compound & symmetry & case & functional & remark & result & experiment \\
\hline
Ir1 Rh2 Ti1 & P4/mmm, No. 123 & 193Ir Mössbauer spectrum & r²SCAN & - & Ir isomer shift relative to Ir metal 1.14 mm/s & - \\
As2 Cr1 La1 (11$\bar{2}$0) & R$\bar{3}$m, No. 166 & 4.0-Å-thick slab & GGA-PBEsol & - & total magnetic moment per atom 0.75 Bohr magnetons per atom & - \\
Au1 Te2 Zn1 & I$\bar{4}$2d, No. 122 & - & HSE & - & calculated E$_{gap}$ 0.00 eV & - \\
Ti5Au & Cmmm & - & PET-MAD-S 1.6 (machine-learned potential) & - & lowest optical phonon frequency at Γ (imaginary shown as negative) 85.78 1/cm & - \\
Co2 Mo1 Ru1 & Pmm2, No. 25 & - & r²SCAN & - & absolute value of the nuclear quadrupole coupling constant of ruthenium 10.5 MHz; frequency of the uppermost Ru NQR line 2.78 MHz & - \\
O8 Pu2 Sr1 & C2/m, No. 12 & - & HSE & - & calculated E$_{gap}$ 2.73 eV & - \\
Al1 Ga12 Zn6 & R$\bar{3}$, No. 148 & - & r²SCAN & - & unscreened free-electron (Drude) plasma energy 6.02 eV; lowest plasmon energy 13.58 eV; plasmonic quality factor −ε$_1$/ε$_2$ at 633 nm 1.5; opaque-surface solar absorptance α$_{sol}$ 16 %; luminous transmittance T$_{lum}$ for a 10 nm thin film 12 %; bandwidth of hyperbolic dispersion 0.00 eV & - \\
lutetium orthotantalate & I4$_1$/a, No. 88 & Ta antisite on the Lu site & HSE & further charges may be stable & trap level E$_t$ − E$_v$ (+2/+1) 4.40 eV; trap depth E$_c$ − E$_t$ (+2/+1) 1.61 eV; trap level E$_t$ − E$_v$ (+1/0) 5.28 eV; trap depth E$_c$ − E$_t$ (+1/0) 0.73 eV & - \\
Ni2 Pt1 & P$\bar{3}$m1, No. 164 & - & rMS-RPBEl & - & N(E) within ~0.2 eV of E$_F$ 1.141 states/eV per atom; average Fermi velocity 3.290 10⁵ m/s; spin polarisation near the Fermi level -70.22 %; highest spin magnetic moment among all atomic sites 0.829 Bohr magnetons & - \\
Cd5 S4 Se1 & R3m, No. 160 & - & r2SCAN + spin-orbit coupling & - & relaxation-time-normalized electrical conductivity of the undoped crystal parallel to the a axis at 600 K 7.4e-05 ×10¹⁸ per Ω m s; relaxation-time-normalized electrical conductivity of the undoped crystal parallel to the a axis at 900 K 0.0047 ×10¹⁸ per Ω m s; intrinsic electrical conductivity in the c direction divided by the relaxation time at 600 K 5.8e-05 ×10¹⁸ per Ω m s; intrinsic electrical conductivity in the c direction divided by the relaxation time at 900 K 0.0038 ×10¹⁸ per Ω m s & - \\
silver sulfoiodide & R3, No. 146 & - & r²SCAN & - & electronic dielectric constant 7.36; phonon contribution to the static permittivity 6.92; refractive index n 2.71; birefringence 0.008; electronic zero-frequency reflectivity R(0) 0.213; α$_{el}$ 19.2 Å³ per formula unit & - \\
As1 Mg2 P3 Si2 & C2, No. 5 & Mg vacancy & DD-RSH-CAM & further charges may be stable & trap level E$_t$ − E$_v$ (-1/-2) 1.06 eV; trap depth E$_c$ − E$_t$ (-1/-2) 1.03 eV & - \\
CuAgO2 & Pmna & - & rev-vdW-DF2+U & - & atomic volume 12.5 A^3/atom & CuAgO2 (R-3m): volume = 12.39 Å³/atom (diffraction) \\
SiSe & Pnma & (001) surface & r2SCAN+rVV10 & - & surface ionization energy 4.95 eV & - \\
Sn3 Ti2 Zr3 & P6$_3$/mcm, No. 193 & - & r²SCAN & - & mean ε2 over 800–2500 nm (interband only, no Drude term) 27 & - \\
As4 Cd2 Ge1 (001) & Pnma, No. 62 & terminated by 2 As, with 2 Cd beneath & r²SCAN & - & outward relaxation of surface As atoms relative to the slab center 0.22 Å & - \\
Pd1 Ru2 Sc8 & Imm2, No. 44 & - & r²SCAN & - & elastic constant C$_{11}$ 111 GPa; elastic constant C$_{12}$ 69.1 GPa; elastic constant C$_{13}$ 65.3 GPa; elastic constant C$_{22}$ 126 GPa; elastic constant C$_{23}$ 74.3 GPa; elastic constant C$_{33}$ 141 GPa & - \\
Al2 As1 P1 & Pmn2$_1$, No. 31 & -2.4% axial strain in the [010] direction & HSE & - & calculated E$_{gap}$ 2.18 eV & - \\
SrBi7Ti6O24 & P1 & - & r²SCAN & - & E$_{hull}$ 18 meV/atom; cohesive energy per atom 5.38 eV/atom; crystallographic density D$_x$ 7.54 g/cm3; formation energy per atom including spin-orbit coupling -2.285 eV/atom & - \\
Ba1 Bi1 La1 O6 Sr1 (1$\bar{1}$2) & P$\bar{1}$, No. 2 & terminated by 2 O, with O beneath, from the bulk band edges & r²SCAN & - & surface EA 3.33 eV & - \\
P2 Se6 Tb1 Tl1 & P2$_1$, No. 4 & - & r2SCAN+rVV10 & - & m$_e$* (DOS) 1.5 m0; effective density of states in the conduction band at 300 K 4.4e+19 cm⁻³; E$_{CB2}$ − E$_{CB1}$ 0.34 eV; valence-band hole effective mass 1.1 m0; m$_{dh}$* 1.3 m0; valence-band effective DOS at 300 K 3.5e+19 cm⁻³ & - \\
C5 Ca2 Ni3 Sr2 & C2/m, No. 12 & - & r²SCAN & metallic, and in good metals electrons carry most of the heat & bulk-to-shear modulus ratio 2.58; longitudinal speed of sound 5.46 km s⁻¹; shear wave velocity 2.76 km s⁻¹; Debye velocity 3.09 km s⁻¹; Debye temperature T$_D$ 360 K; κ$_L$,min 0.94 W/(m K) & - \\
Cr3 O8 Rb1 & C2/m, No. 12 & - & r2SCAN+U & - & E$_{hull}$ 0.0 meV/atom; crystallographic density D$_x$ 3.28 g/cm3 & - \\
MnP-type palladium monosilicide & - & - & r²SCAN & - & superconducting T$_c$ for a Coulomb pseudopotential of 0.10 0.40 K; superconducting T$_c$ for a Coulomb pseudopotential of 0.16 0.00 K & - \\